Au
Ionization potential: 9.23 eV

Hg
Ionization potential: 10.44 eV